Q: What does isotropic Eliashberg theory in PBEsol give for orthorhombic Sr2GaGe (Amm2)?
A: The superconducting temperature by isotropic Eliashberg theory is 0.0 K.

In experiments on RbIO3 (R3m), the density is 4.56 g/cm³.
Q: What does r²SCAN give for RbIO3 (R3m)?
A: The density is 4.62 g/cm³ and the cohesive energy is 3.11 eV/atom.

In the lab, OsAs2 (Pnnm) shows a density of 11.191 g/cm³ (loellingite) and a = 5.406, b = 6.175, c = 2.994 Å (298 K, diffraction, on the paper's own axes).
Q: What does r²SCAN give for omeiite (OsAs2) (Pnnm)?
A: The density is 11.02 g/cm³, the mean distance to the nearest neighbour is 2.456 Å, the lattice constant a is 5.423 Å, the lattice constant b is 6.210 Å, the lattice constant c is 3.042 Å and the mean distance from the Os site to its 6 nearest neighbours is 2.477 Å.

Task: estimate the r²SCAN result for orthorhombic RbGaZrF6 (Cmcm).
Answer: density 3.89 g/cm³, energy above competing phases 114 meV/atom and cohesive energy 4.92 eV/atom

Task: estimate the r²SCAN result for tetragonal CsRbCr2F6 (P4/m).
Answer: calculated least direct gap 1.86 eV

Task: estimate the MACE-MPA-0 (machine-learned potential) result for cubic ReO3 (Pm-3m) (at 10 GPa).
Answer: lowest optical phonon at the zone centre (negative if imaginary) 244.5 cm⁻¹

Q: What does r²SCAN give for trigonal AuPd2In (P-3m1) (remark: without LO-TO splitting)?
A: The highest zone-center phonon frequency is 215 cm⁻¹.

Q: What does r²SCAN+rVV10 give for orthorhombic dicalcium silicide?
A: The hole mass in the heaviest direction is 1.82 mₑ, the holes' distance to the next band at their edge is 0.43 eV, the electrons' least distance to the next band, among the states near their edge is 0.69 eV, the holes' least distance to the next band, among the states near their edge is 0.33 eV, the mean mass of the heavier carrier is 0.54 mₑ and the contrast between the electrons' and the holes' directions is 36.8.

Task: estimate the r²SCAN+U result for orthorhombic CsFe2F7 (Amm2).
Answer: largest atomic moment 4.03 μB, magnetisation 0.00 T and lead of parallel spins over the best other order -121 meV per magnetic atom

Q: What does GGA-PBEsol give for monoclinic AgCuPdSn (Pm)?
A: The volume is 15.9 Å³ per atom.

Task: estimate the r²SCAN+rVV10 result for triclinic Cs2Pa(O2)F5 (P1).
Answer: net magnetic moment 0.00 μB per atom

Q: What does r²SCAN+rVV10 give for 1T-Sc2CCl2 (P-3m1)?
A: The lowest optical vibration at Γ is 129 cm⁻¹, the highest vibration at Γ, with the longitudinal shift is 641 cm⁻¹ and the mean frequency of the polar vibrations is 238 cm⁻¹.